Computed values

monoclinic Li3Al2H8(BH4) in P21/c; DD-RSH-CAM; offset of the lowest direct gap above the band gap calculated with DD-RSH-CAM: 0.02 eV
(11-20)-oriented hexagonal ZnTe surface in P63mc, 10.7 Å film; DFT-PBE (remark: doubtful: it includes the strain energy of another functional's geometry); E_surf: 0.20 J/m2 [measured: ZnTe (F-43m): surface energy = 0.56 J/m² ((110) face, fracture energy, fracture experiments)]
tetradymite-type Sb2SeTe2 in R-3m, sheet, 2 layers; PET-MAD-S 1.6+D3(BJ) (machine-learned potential); cleavage energy: 0.35 J/m2
HfNiIr2 in Cmcm; DFT-r2SCAN; G: 110 GPa; modulus of elasticity: 289 GPa
orthorhombic HfTi3As2 in Pmn21; DFT-r2SCAN; mean atomic volume: 16.6 Å3/atom
KCr2F6 in P21/c; r²SCAN+U (remark: the magnetic order is undecided); maximum local magnetic moment: 3.09 μB; magnetization: 0.65 T; energy change from FM to the most stable non-FM ordering: 1 meV per magnetic atom
cubic Nb12AlGe2Sb in Fm-3; DFT-r2SCAN; formation energy: -0.30 eV per atom
Ir3ZnB2 in Pmmm; DFT-r2SCAN; calculated density: 15.52 g/cc; ΔE vs. competing phases: 58 meV atom⁻¹; cohesive energy (E_coh): 6.09 eV per atom; density of states at the Fermi level: 0.42 per eV per atom
tetragonal Cu3AlS4 in I-42m; r²SCAN+rVV10; magnetic moment: 0.00 μB per atom
trigonal GeSi3 in P3m1, -0.5% uniaxial strain along [0001]; GFN1-xTB (tight binding); mean atomic volume: 22.5 Å3/atom
Zr5Pb3Se in P63/mcm; DFT-PBEsol; phonon-limited electrical resistivity at 300 K in the lowest-resistivity direction: 31.13 uOhm cm; electrical resistivity anisotropy ratio (max/min): 2.54; electron-phonon resistivity at 77 K in the Ziman approximation: 8.97 uOhm cm; phonon-limited TCR at 300 K: 0.356 % per K; Drude relaxation time at 300 K: 17.0 fs; PBEsol plasma energy: 2.35 eV
trigonal Ga2TeSe in P-3m1, -3.6% uniaxial strain along [0001], other dimensions held; MACE-MPA-0+D3(BJ) (machine-learned potential); softest optical mode frequency at q = 0 (negative if unstable): 22.89 cm-1
monoclinic Cs3AsF6 in C2/m; DFT-r2SCAN; calculated density: 4.31 g/cc; cohesive energy (E_coh): 3.65 eV per atom
cubic MoAl3 in Pm-3m; DFT-PBE; mean atomic volume: 15.3 Å3/atom [measured: MoAl3 (Cm): volume = 15.11 Å³/atom (diffraction)]
IrCo2Ni in P3m1, -0.5% uniaxial strain along [1-100]; PET-OMat-S (machine-learned potential); mean atomic volume: 12.0 Å3/atom
cubic Rb2Te in Fm-3m, on the lattice of Rb2Se; DFT (LDA); calculated energy band gap: 1.97 eV [measured: unstrained Rb2Te (phase not stated): band gap = 3.3 eV]
tetragonal Na4MgFe2As4 in I-42m; r²SCAN+rVV10; magnetic moment: 0.00 μB per atom
tetragonal Sc2Au2Pb in P4/mbm; DFT-r2SCAN; formation energy: -0.73 eV per atom
tetragonal Mo2RhPt in P4mm; PET-MAD-S 1.6 (machine-learned potential); mean atomic volume: 15.0 Å3/atom
monoclinic Cs2SnH2Cl4 in C2/m; DFT-r2SCAN; magnetic moment: 0.00 μB per atom
monoclinic CuZn4As3 in Cm; r²SCAN+rVV10; K_0: 68 GPa
orthorhombic ZnCrVO4 in Imma; DFT-r2SCAN; calculated density: 5.32 g/cc; ΔE vs. competing phases: 8 meV atom⁻¹; cohesive energy (E_coh): 5.33 eV per atom
PdTe2 in P-3m1, -2.4% biaxial strain in the (0001) plane; DFT-PBEsol; lattice parameter a: 3.943 Å; cell parameter along the c axis: 5.224 Å; calculated density: 8.538 g/cc; mean nearest-neighbour distance: 2.680 Å; shortest bond length from Te to its first coordination sphere: 2.680 Å; maximum first-shell bond length around tellurium: 2.680 Å [measured: unstrained PdTe2 (Cd(OH)2 (C6) type, P-3m1): density = 8.3 g/cm³ (single crystal, X-ray density); unstrained PdTe2 (CdI2 type, P-3m1): a = 4.04 Å]
tetragonal IrPdSi2 in P4/mmm; PET-OMat-S (machine-learned potential); softest optical mode frequency at q = 0 (negative if unstable): 43.63 cm-1
CdI2-type PtSe2, -1% biaxial strain in the (0001) plane; PBE+D3(BJ); N(E) within ~0.2 eV of E_F: 0.239 states/eV per atom; avg. Fermi velocity v_F: 4.632 10⁵ m/s; strain energy E_s: 2.406 meV atom⁻¹; mean in-plane stress σ_∥ (positive = tensile): -1.954 GPa
orthorhombic CsMn2F6 in Imma, transition: Curie; r²SCAN+U fit to orders, mean field; mean-field Curie temperature from energy mapping: 306 K
B1 NaBr, -2% uniaxial strain along [001]; DFT-PBEsol; softest optical mode frequency at q = 0 (negative if unstable): 132.8 cm-1; average κ_L at 300 K: 3.128 W m-1 K-1; lattice thermal conductivity κ_⊥ (normal to c) at 300 K: 2.782 W m-1 K-1; c-axis phonon thermal conductivity κ_ph at T = 300 K: 3.819 W m-1 K-1; average κ_L at 300 K (isotopically pure): 3.147 W m-1 K-1 [measured: unstrained NaBr (Fm-3m): thermal conductivity = 2.5 W/(m K) (298 K), thermal conductivity = 2.5 W/(m K) (polycrystal, 273 K, pressed at 8000 atm)]
NaInSe2 in R-3m, +3.6% biaxial strain in the (0001) plane; DFT-PBEsol; Hill shear modulus: 20.82 GPa; VRH-averaged elastic modulus E: 51.70 GPa; elastic tensor component C11: 67.48 GPa; elastic tensor component C12: 24.53 GPa; elastic tensor component C13: 18.38 GPa
orthorhombic K2Pd3S4 in Fmmm; DFT-HSE06; calculated energy band gap: 2.11 eV
orthorhombic TlAuZrTe3 in Cmc21; DFT-HSE06; calculated energy band gap: 0.72 eV
monoclinic Li2MgGeO4 in P2/c; DFT-r2SCAN; magnetic moment: 0.00 μB per atom
orthorhombic Na2CoCrO4 in Imma; DFT-r2SCAN; calculated density: 4.81 g/cc; cohesive energy (E_coh): 4.60 eV per atom